According to HSE06+BSE, SiO2 (Ibam) (-3.6% uniaxial strain along [100]) has a binding energy E_bind of the lowest momentum-direct exciton of 1.097 eV and an index of refraction at 589 nm (excitons included) of 1.610. Measurements on unstrained SiO2 (quartz, P3121) find a refractive index of 1.553 (at 589.3 nm, 293 K). Measurements on unstrained SiO2 (α-quartz, P3121) find an exciton binding energy of 0.6 eV (single crystal, approximate, absorption edge minus first exciton peak).
According to HSE06+BSE, cubic beryllium peroxide (No. 205) has a binding energy E_bind of the lowest momentum-direct exciton of 2.139 eV, an excitation energy of the lowest-lying bright excitonic state of 4.566 eV and an index of refraction at 589 nm (excitons included) of 1.934.
According to HSE06+BSE, tetragonal Li4OBr2 (No. 139) has a binding energy E_bind of the lowest momentum-direct exciton of 0.657 eV, an excitation energy of the lowest-lying bright excitonic state of 5.612 eV and an index of refraction at 589 nm (excitons included) of 1.939.
According to HSE06+BSE, θ-Al2O3 (C2/m) (+3.6% uniaxial strain along [100], other dimensions held) has a binding energy E_bind of the lowest momentum-direct exciton of 0.546 eV, an excitation energy of the lowest-lying bright excitonic state of 5.955 eV and an index of refraction at 589 nm (excitons included) of 1.778. As measured, unstrained Al2O3 (R-3c) has an exciton binding of 0.13 eV (from a model of the critical points, by vacuum ultraviolet spectroscopy). As measured, unstrained Al2O3 (phase not stated) has a refractive index of 1.76 (at 500 nm, bulk).